Simulation summary

According to DFT-r2SCAN, La2Mg6Ge3 (space group P-62m) has a C11 of 108 GPa, a C12 of 24.7 GPa, a C13 of 31.5 GPa, a C33 of 112 GPa and a C44 of 45.9 GPa.

According to DFT-r2SCAN, a (1̄11) slab of TiHf₃O₈ (space group P1̄, no. 2) has a surface energy of 1.4 J m-2.

At the DFT-r2SCAN level, lithium hafnate (space group C2/c, no. 15) shows a magnetization M of 0.0 Bohr magnetons per atom.

According to r²SCAN+rVV10 with HSE06 band edges, Pca21 ZrO2(110) on Fm-3m SrS(100) has a valence band step from SrS to ZrO₂ of -1.67 eV and a conduction band step from SrS to ZrO₂ of 0.412 eV.

At the DFT-HSE06 level, Bi₂Sr₂Se₅ (space group P3̄m1, no. 164) shows a calculated smallest direct band-gap energy E_g,dir of 1.24 eV, a calculated electronic band gap E_g with SOC included of 0.59 eV and a calculated smallest direct gap including spin–orbit coupling (SOC) of 0.59 eV.

According to DFT-r2SCAN, FeNiS₄ (space group P2₁/c, no. 14) has a max. phonon frequency of 472 cm⁻¹, a phonon band centre of 285 cm⁻¹, a Debye temperature θ_D from the average phonon frequency of 546 K, a maximum phonon gap of 27 cm⁻¹, an E_ZPE of 52.9 meV per atom and a constant-volume specific heat capacity at 298 K of 0.523 J/(g K).

At the DFT-PBEsol level, NbIrSn (space group F-43m) shows a lowest optical phonon frequency at Γ (imaginary shown as negative) of 190.5 cm⁻¹, a lattice thermal conductivity at 300 K, averaged over x, y and z of 20.07 W/mK, an average κ_L at 300 K (isotopically pure) of 20.54 W/mK and a n_e − n_o of 0.000.

At the DFT-r2SCAN level, CuCa₂Si (space group Amm2, no. 38) shows a number of electrons in occupied 3d states per Cu atom of 9.8, a centre of gravity of the occupied Cu 3d states with respect to the Fermi energy of -3.39 eV, a number of electrons in occupied 3p states per Si atom of 4.1 and a centre of gravity of the occupied Si 3p states with respect to the Fermi energy of -2.22 eV.

According to DFT-HSE06, Er3O2F5 (space group Pnma) (remark: 4f levels left out) has a calculated energy gap of 7.5 eV.

At the DFT-r2SCAN level, Al₂CuSi₂As₅ (space group C2, no. 5) shows a volumetric mass density of 4.25 g cm⁻³, an E_hull (compound itself excluded from the hull) of 15 meV per atom and a crystal binding energy relative to isolated atoms of 3.78 eV/atom.

According to DFT-r2SCAN, lithium hexafluorostannate (space group P4₂/mnm, no. 136) has a √⟨u²⟩ per Cartesian component for Li at 298 K of 0.126 Å, a √⟨u²⟩ per Cartesian component for Sn at 298 K of 0.082 Å and a √⟨u²⟩ per Cartesian component for F at 298 K of 0.113 Å.

At the HSE06 + SOC level, n-type conduction in BiTlCs₂F₆ (space group Fm3̄m, no. 225) shows a thermoelectric power at 600 K and a carrier density of 1e+18 cm⁻³ of -482 μV K⁻¹, a thermoelectric power at 600 K and a carrier density of 1e+19 cm⁻³ of -287 μV K⁻¹ and a thermoelectric power at 600 K and a carrier density of 1e+20 cm⁻³ of -118 μV K⁻¹.

According to DFT-r2SCAN, MnPt (space group P4/mmm) has a magnitude of the Mn spin magnetic moment with spin-orbit coupling of 4.02 μ_B.

At the DFT-r2SCAN level, GeNb₆O₁₆ (space group P1̄, no. 2) shows a magnetization M of 0.0 Bohr magnetons per atom.

According to PET-OMat-S (machine-learned potential), CuNiSrSi (space group P6̄m2, no. 187) has a mean atomic volume of 19 Å^3/atom.

At the r²SCAN+rVV10 level, PaHSBr (space group R3m, no. 160) shows a magnetization of 0.13 T and a spin polarization ratio at the Fermi level of 100 %.

At the r²SCAN + SOC level, AgCsCl₄ (space group C2/c, no. 15) shows a spin splitting ΔE_VB of 0.00 meV, a linear spin-splitting coefficient for holes of 0.00 eV Å, a spin-splitting energy ΔE (CB) of 0.00 meV and a spin-splitting coefficient α for conduction electrons of 0.00 eV Å.

According to DFT-r2SCAN, Au₄La₃Si₄ (space group Immm, no. 71) has a phonon-limited resistivity at 300 K along the most conductive direction (r2SCAN) of 38.03 micro-ohm cm.

At the DFT-r2SCAN level, Ir₃CrTi₄ (space group P4/mmm, no. 123) shows a resistivity × MFP, worst axis of 29.0 ×10⁻¹⁶ Ω m² and a transport spin polarization P_t of -10 %.

At the DFT-HSE06 level, chalcopyrite-type CuPN₂ shows an optical dielectric constant of 5.44, an index of refraction of 2.33, a birefringence δ of 0.017, a reflectance R (hν < E_g) of 0.160 and an electronic polarizability volume of 5.45 Å³ per formula unit.

At the DFT-r2SCAN level, ZrAsSe (space group Immm, no. 71) shows a mean atomic volume of 21 Å^3/atom.

In the lab, ZnO (P63mc) shows a volume of 11.90 Å³/atom (293 K, diffraction). At the r²SCAN+rVV10 level, ZnO (space group F-43m) shows a mean atomic volume of 12 Å^3/atom.

At the r²SCAN and r²SCAN+rVV10 level, CaSrTe₂ (space group R3̄m, no. 166) shows a highest polar longitudinal optical phonon frequency of 217 cm⁻¹.

At the MACE-MPA-0 (machine-learned potential) level, Mn2Co3Ge (space group P-3m1) shows a Voigt–Reuss–Hill shear modulus of 96.41 GPa, a VRH-averaged elastic modulus E of 247.1 GPa, a C11 of 354.9 GPa, a C12 of 126.4 GPa, a C13 of 94.57 GPa and a C33 of 356.1 GPa.